DFT results

DFT (r2SCAN) run on Na3GaAl2F12 [P1] finished: net magnetization = 0.00 Bohr magnetons per atom
DFT (r2SCAN) run on PbZnTeO6 [P312] finished: net magnetization = 0.00 Bohr magnetons per atom
r²SCANh run on LuZr2O5F [P3m1] finished: net magnetization = 0.00 Bohr magnetons per atom
DFT (r2SCAN) run on NaAlBr4 [I41/a] finished: net magnetization = 0.00 Bohr magnetons per atom
r²SCAN+rVV10 run on Tl2TiF6 [Fm-3m] finished: net magnetization = 0.00 Bohr magnetons per atom
DFT (r2SCAN) run on NbP2 [Cmc21] finished: net magnetization = 0.00 Bohr magnetons per atom
DFT (r2SCAN) run on Zr2Ga [P63/mmc] finished: net magnetization = 0.00 Bohr magnetons per atom
DFT (r2SCAN) run on scheelite-type CeVO4 finished: net magnetization = 0.17 Bohr magnetons per atom
DFT (r2SCAN) run on YRh6B4 [P-6m2] finished: net magnetization = 0.00 Bohr magnetons per atom
DFT-PBE run on ZrMnP [Pnma] finished: net magnetization = 0.65 Bohr magnetons per atom; vs experiment: saturation moment per atom 0.6333 μB (orthorhombic TiNiSi-type, single crystal, 50 K, magnetometry)
hybrid DFT (HSE06) run on LiSrBi [P-6m2] finished: net magnetization = 0.00 Bohr magnetons per atom
DFT-PBE run on CaCu5-type LaNi5 finished: net magnetization = 0.24 Bohr magnetons per atom
DFT (r2SCAN) run on HfCu2P2 [P-3m1] finished: net magnetization = 0.00 Bohr magnetons per atom
DFT (r2SCAN) run on LaMn2AcO6 [R32] finished: net magnetization = 0.80 Bohr magnetons per atom
r²SCAN+U run on Ac2CoRhO6 [R-3] (remark: the magnetic order is undecided) finished: net magnetization = 0.40 Bohr magnetons per atom
DFT (r2SCAN) run on CdS2O6 [R-3] finished: net magnetization = 0.00 Bohr magnetons per atom
DFT (r2SCAN) run on NaHfZr2N4 [Cmmm] finished: net magnetization = 0.00 Bohr magnetons per atom
r²SCAN+rVV10 run on UO2(OH)2 [R-3m] finished: net magnetization = 0.00 Bohr magnetons per atom
DFT (r2SCAN) run on NaNbO3 [R-3c] finished: net magnetization = 0.00 Bohr magnetons per atom
r²SCAN+rVV10 run on CrCl2 [P42/mnm] finished: net magnetization = 0.00 Bohr magnetons per atom
DFT (r2SCAN) run on ScTaC2 [Fd-3m] finished: net magnetization = 0.00 Bohr magnetons per atom
r²SCAN+rVV10 run on KAu(SeH)2 [C2] finished: net magnetization = 0.00 Bohr magnetons per atom
DFT (r2SCAN) run on YNi5 [P6/mmm] finished: net magnetization = 0.32 Bohr magnetons per atom
DFT (r2SCAN) run on PbNi2F6 [R32] finished: net magnetization = 0.00 Bohr magnetons per atom